Computed values

According to r2SCAN+rVV10, Rb2Fe3Te4 (space group P2) has a formation energy of -0.54 eV per atom.

At the r2SCAN meta-GGA level, wolframite-type GaTaO4 (space group P2/c) shows a density of 8.22 g/cm³, an energy above competing phases of -15 meV/atom and a cohesive energy of 6.38 eV/atom.

At the PET-MAD-S 1.6 (machine-learned potential) level, Ti3CN2 (space group P-3m1) shows a bulk modulus of 252 GPa.

At the optB88-vdW level, PtGa4 (space group Ccce) shows a density of states within about 0.2 eV of the Fermi level of 0.356 states/eV per atom.

According to r2SCAN meta-GGA, Ca2ZnGe3 (space group P63/mmc) has a density of 4.52 g/cm³, an energy above competing phases of 17 meV/atom, a cohesive energy of 3.45 eV/atom and a states at Fermi level of 0.11 per eV per atom.

According to r2SCAN+U, MgNiTi2O6 (space group R3) has a formation energy of -2.87 eV per atom.

At the PBE+D3(BJ) level, rock-salt silver monobromide shows a volume of 24.0 Å³ per atom. Experimentally, AgBr (Fm-3m) has a volume of 24.04 Å³/atom (diffraction).

At the r2SCAN+rVV10, averaged at 300 K level, Bi4I3Br (space group Cmc21) shows a mean hole mass of 0.86 mₑ.

According to PET-OMat-S (machine-learned potential), LuNi2Ga2 (space group I4/mmm) has a bulk modulus of 111 GPa.

According to phonons alone in r2SCAN, at 300 K, RbZr3C2O2 (space group P3m1) has a mean free path of electrons at 300 K in r2SCAN of 13.2 nm.

At the r2SCAN meta-GGA level, β-NaVO3 (space group Pnma) shows a density of 2.95 g/cm³, an energy above competing phases of 10 meV/atom and a cohesive energy of 5.35 eV/atom. Measurements on it find a density of 2.92 g/cm³ (β, metamunirite, calculated from unit cell, X-ray).

At the r2SCAN+U+rVV10 level, K2MnCl5 (space group P4/mmm) shows a formation energy of -1.77 eV per atom.

At the LAK level, NbAlB4 (space group Pmmm) shows a formation energy of -0.31 eV per atom.

According to r2SCAN+rVV10, PaSb2 (space group P4/nmm) has a net magnetic moment of 0.00 μB per atom.

According to DFT-LDA, anatase titanium(IV) oxide (pressure: 4.5 GPa) has a volume of 10.8 Å³ per atom. Experiment gives TiO2 (I41/amd) at ambient pressure a volume of 11.35 Å³/atom (298 K, diffraction).

At the r2SCAN meta-GGA level, Mn2CuBe6 (space group P-3m1) shows a density of 4.50 g/cm³, an energy above competing phases of 34 meV/atom, a cohesive energy of 3.85 eV/atom and a states at Fermi level of 0.29 per eV per atom.